First-principles data

SrNiTeO6 (P312, No. 149) | r2SCAN+U + spin-orbit coupling (remark: The holes are so heavy that they may hop rather than move in bands, which the calculation assumes) | undoped Seebeck coefficient at 900 K: -427 μV/K
SrPdZn2 (R3m, No. 160) | DFT-r2SCAN | number of 4d electrons per palladium atom in filled states: 9.7 | occupied Pd 4d band center relative to the Fermi level: -3.19 eV | number of 3d electrons per zinc atom in filled states: 10 | occupied Zn 3d band center relative to the Fermi level: -7.48 eV
Ba2SrUO6 (R-3) | PBEsol+U+D4 | total (electronic + ionic) dielectric constant: 22.9
BeO (I4/m) | DFT-r2SCAN | Vzz(Be): -0.25 ×10²¹ V/m² | η of the EFG at Be: 0.99 | absolute value of eQV_zz/h at the beryllium nucleus: 0.316 MHz | Be NQR frequency ν_NQR (highest line): 0.182 MHz | Vzz(O): -1.91 ×10²¹ V/m² | η of the EFG at O: 0.77 [lab value: BeO (P63mc): quadrupole coupling 0.0394 MHz (for Be, for ⁹Be, by nuclear magnetic resonance, on a single crystal)]